DFT results

Q: What does GW (G0W0@r2SCAN) give for Ba3SrO4 (Pm-3m)?
A: The calculated direct gap Eg^dir is 4.05 eV, the Z_VBM is 0.76, the QP weight at the CBM is 0.84, the calculated band-gap energy (incl. SOC) is 3.95 eV and the calculated minimum vertical band gap in the presence of SOC is 3.95 eV.

Q: What does DFT-r2SCAN give for Sn5Ge2Si3 (R3m) (at 3 GPa)?
A: The V/N is 26.6 Å³/atom.

Task: estimate the DFT-r2SCAN result for Ca11C2N10 (P4_2/mnm) (at 300 K).
Answer: median group speed of heat-carrying modes in the direction of best heat conduction 2.3 km/s and median phonon lifetime (heat-carrying modes, κ_max direction) 1.4 ps

Task: estimate the r2SCAN+U result for GaCoTeO6 (P4_2nm) (at 600 K).
Answer: force from third-order IFCs as % of that from second-order IFCs at classical thermal displacements 17, percentage contribution of four-phonon processes to the scattering of heat-carrying phonons 6 and tunnelling contribution as a percentage of thermal conductivity 4

Task: estimate the r2SCAN with HSE06 band edges result for a silicon atom occupying a boron lattice site (Si_{B}) in SrB2O4 (Pbcn) (in the growth that favours it most).
Answer: formation energy in the +1 charge state with the Fermi level at the valence band maximum -2.10 eV, formation energy in the 0 charge state with the Fermi level at the valence band maximum 2.57 eV and formation energy in the -1 charge state with the Fermi level at the valence band maximum 6.87 eV

Task: estimate the DFT-HSE06 result for the tantalum self-interstitial (Ta_{i}) in thoreaulite (Ta2SnO6).
Answer: (+5/+4) charge transition level above the VBM 1.83 eV, (+5/+4) charge transition level below the CBM 1.20 eV, (+4/+3) charge transition level above the VBM 1.91 eV, (+4/+3) charge transition level below the CBM 1.12 eV, (+3/+1) charge transition level above the VBM 2.41 eV and (+3/+1) charge transition level below the CBM 0.62 eV

Task: estimate the DFT-r2SCAN result for Cr5GaSe8 (C2/m).
Answer: effective density of states for holes at T = 300 K 5.3e+19 cm^-3, splitting between the top valence band and the next same-spin band 0.15 eV and E_VBM − E_VBM(opposite spin) 0.34 eV

Q: What does DFT-PBEsol give for Pt3Co (C2/m)?
A: The magnetization M is 0.70 μB/atom.
When Co0.25Pt0.75 (Pm-3m) is measured, the saturation moment per atom is 0.7 μB.

Task: estimate the DFT-r2SCAN result for the (111) surface of Ca2Ta2O6F (Fd-3m) (ending in 3 O over CaTa3 and, on the other side, ending in 3 O over F).
Answer: isotropic part of the mean tensile surface stress 2.8 N/m

Q: What does DFT-r2SCAN give for ZrHf7O16 (P1)?
A: The BTE-calculated LTC along the a axis at 300 K using r2SCAN is 9.39 W m⁻¹ K⁻¹, the r2SCAN lattice thermal conductivity κL in the b direction at 300 K from the phonon Boltzmann equation is 9.24 W m⁻¹ K⁻¹, the κL,c(300 K) from DFT (r2SCAN) + phonon BTE is 8.27 W m⁻¹ K⁻¹, the phonon mean free path at which the normalized cumulative κL reaches 0.5 (BTE with r2SCAN, T = 300 K) is 62.0 nm, the direction-averaged phonon thermal conductivity of the isotopically pure crystal at 300 K from the Boltzmann transport equation with r2SCAN is 9.16 W m⁻¹ K⁻¹ and the 4-phonon to total scattering rate ratio for heat-carrying modes (phonon BTE, r2SCAN, 300 K) is 2.5 %.

Q: What does DFT-r2SCAN give for SiO2 (Ibam) (-1.2% biaxial strain in the (010) plane)?
A: The a is 4.791 angstrom, the cell length b is 10.82 angstrom, the c is 8.822 angstrom, the D_calc is 2.618 g/cm^3, the mean nearest-neighbour (NN) spacing is 1.607 angstrom and the shortest Si–neighbor distance in the first coordination shell is 1.604 angstrom.
When unstrained SiO2 (amorphous, fused quartz glass) is measured, the density is 2.2 g/cm³ (293 K).

Q: What does r2SCAN+rVV10 give for DyPr3Cs4S8 (R-3m)?
A: The convex hull distance ΔE_hull is 8 meV/atom and the D_calc is 4.64 g/cm^3.